Compound & Space group & System & lab value & Functional & Remark & Mean atomic volume [Å3/atom] \\
\hline
Bi2AsS2 & No. 12 & - & - & rev-vdW-DF2 & - & 25.8 \\
CoWMo6 & No. 12 & - & - & DFT-r2SCAN & not the ground state & 15.2 \\
La5Pd2Ge & No. 140 & - & - & DFT-r2SCAN & - & 28.2 \\
Pd7InSb2As2 & I4/mmm & - & - & DFT-r2SCAN & - & 19.4 \\
Mg2HgZnSe3S & No. 8 & - & - & DFT-PBEsol & - & 24.9 \\
Ba2ZnAgN & No. 123 & - & - & DFT-HSE06 & - & 26.3 \\
HfSbTe4 & No. 12 & - & - & r2SCAN+rVV10 & - & 31.9 \\
BeCdSe2 & No. 8 & - & - & DFT-PBEsol & - & 21.8 \\
chalcopyrite magnesium germanium phosphide & - & - & - & PET-OMAD-S (machine-learned potential) & - & 21.9 \\
lanthanum aluminate (LaAlO3) & No. 74 & - & LaAlO3 (Pm-3m): volume 11.08 Å³/atom (diffraction) & DFT-r2SCAN & - & 10.9 \\
gallium antimonide (GaSb) & No. 166 & [0001] axis strained uniaxially by +1% & - & DFT-r2SCAN & - & 29.3 \\
Y4PdAu2Zn & R-3m & - & - & DFT-HSE06 & - & 22.8 \\
Ti7Fe5Co & No. 8 & - & - & DFT-r2SCAN & doubtful & 14.1 \\
RbRhIO6 & P312 & - & - & DFT-r2SCAN & - & 16.5 \\
NaCrSi2O6 & No. 15 & - & volume 10.47 Å³/atom (diffraction) & rVV10 & - & 10.8 \\
Mg7Al & I4/mmm & - & - & DFT-r2SCAN & - & 21.6 \\